Experimental results

[measured] HgS (P3221, 6 atoms per cell): volume of the conventional unit cell = 141 Å³
[measured] MnS (zincblende, F-43m, 8 atoms per cell): volume of the conventional unit cell = 177 Å³
[measured] Nb3Sn (A15, Pm-3n, 8 atoms per cell, annealed at 1200 C): volume of the conventional unit cell = 148 Å³
[measured] Ti2GeC (MAX phase, P63/mmc, 8 atoms per cell): volume of the conventional unit cell = 106 Å³
[measured] BaMg2Sb2 (P-3m1, 5 atoms per cell, diffraction): volume of the conventional unit cell = 160 Å³
[measured] AlB2 (AlB2 type, P6/mmm, 3 atoms per cell): volume of the conventional unit cell = 25 Å³
[measured] ThRh3 (AuCu3 type, Pm-3m, Z = 1, polycrystal, 298 K, about 2% off stoichiometry, Rh-poor, X-ray powder diffraction): volume of the conventional unit cell = 69 Å³
[measured] RbC4SO3F9 (P21/c, Z = 4, 173 K, diffraction): volume of the conventional unit cell = 977 Å³
[measured] SrV3O7 (Pmmn, Z = 2, 298 K, diffraction): volume of the conventional unit cell = 296 Å³